Computed values

crystal  symmetry  system  expt.  functional  result
InGaAl5P7  No. 160  (0001) in-plane biaxial strain of -1%  -  HSE06  calculated band gap 1.7 eV
güggenite (MgCu2O3)  -  -  volume 9.94 Å³/atom (diffraction)  PBEsol  volume 10 Å³/atom